compound; symmetry; case; theory; result; observed
4H-Ag; -; -1.5% biaxial strain in the (0001) plane; r2SCAN meta-GGA; "density of states within about 0.2 eV of the Fermi level 0.258 states/eV per atom; mean Fermi velocity 14.56 10⁵ m/s; Drude plasma energy (mean over directions) 9.302 eV; Drude plasma energy (in the basal plane) 9.359 eV; Drude plasma energy (along c) 9.187 eV; resistivity times mean free path, ρλ (mean over directions) 8.397 10⁻¹⁶ Ω m²"; unstrained Ag (Fm-3m): plasma energy 9 eV, plasma energy 9.12 eV (Drude model), plasma energy 9.01 eV (Drude fit by eye to infrared optical constants)
Al2Cu; P-3m1; -; SCAN; "density of states within about 0.2 eV of the Fermi level 0.255 states/eV per atom; mean Fermi velocity 9.695 10⁵ m/s"; -
ZrWAlC; P-6m2; at 8 GPa; r2SCAN meta-GGA; density of states within about 0.2 eV of the Fermi level 0.546 states/eV per atom; -
Mn2SiB; Pmn2_1; -; DFT (PBEsol); "density of states within about 0.2 eV of the Fermi level 0.547 states/eV per atom; spin polarisation near the Fermi level -51.01 %; largest spin moment on one atom 1.774 μB"; -